DFT results

| Crystal | Symmetry | System | expt. | Theory | V/N [Å³/atom] |
|---|---|---|---|---|---|
| BaCa2SrNb2O9 | P-3m1 | - | - | r2SCAN+D3(BJ) | 15.5 |
| ordered AgI0.5Br0.5 | I-42d | - | - | r2SCAN+rVV10 | 32.0 |
| Ce3Ga3Ge2O10S3 | P-62c | - | - | HSE06 hybrid DFT | 15.7 |
| rhodium dioxide | Pbcn | - | - | r2SCAN+rVV10 | 10.2 |
| zinc selenide | Fm-3m | - | ZnSe (F-43m): volume = 22.76 Å³/atom (diffraction) | PET-OMat-S (machine-learned potential) | 19.5 |
| Re6P13 | R-3 | - | - | r2SCAN meta-GGA | 15.7 |
| Ba7H12I2 | P-6 | - | - | r2SCAN meta-GGA | 21.3 |
| MoAu3P2 | Pccm | - | - | r2SCAN+rVV10 | 18.0 |
| BeHg2Zn2Se5 | I-4m2 | -1.2% uniaxial strain along [100] | - | DFT (PBEsol) | 23.4 |
| ordered GaTe0.5S0.5 | P3m1 | P3m1 order with 17% unlike pairs | - | PET-OMAD-S+D3(BJ) (machine-learned potential) | 24.0 |
| Bi5Sb2O12 | C2/m | - | - | r2SCAN meta-GGA | 15.6 |
| CsDySb2Te5 | Pnma | - | - | r2SCAN+rVV10 | 37.3 |
| Mg16TaAl12 | I-43m | - | - | r2SCAN meta-GGA | 19.2 |
| Ti4CN3 | I4/mmm | - | - | PET-OMat-S (machine-learned potential) | 9.8 |
| Y6Ir5 | I4/mmm | - | - | r2SCAN meta-GGA | 21.6 |
| Zr3GaN | Cmcm | - | - | PET-OMAD-S (machine-learned potential) | 16.7 |